DFT results

According to r²SCAN+rVV10, Sn₁₅CuTe₁₆ (R3m) has an E_form of -0.3 eV atom⁻¹.
According to r2SCAN meta-GGA, LiBO₂ (P2₁) has an E_form of -2.5 eV atom⁻¹. In the lab, LiBO2 (P21/c) shows a formation enthalpy of -1032.2 kJ/mol (298.15 K).
According to r2SCAN meta-GGA, TiHf₃C₂Si₂ (P3m1) has an E_form of -0.9 eV atom⁻¹.
According to r2SCAN meta-GGA, Al₂NiFe (P4/mmm) has an E_form of -0.4 eV atom⁻¹. Experiment gives AlFe0.5Ni0.5 (alloy, Pm-3m) a formation enthalpy of -89 kJ/mol (high-temperature direct synthesis calorimetry).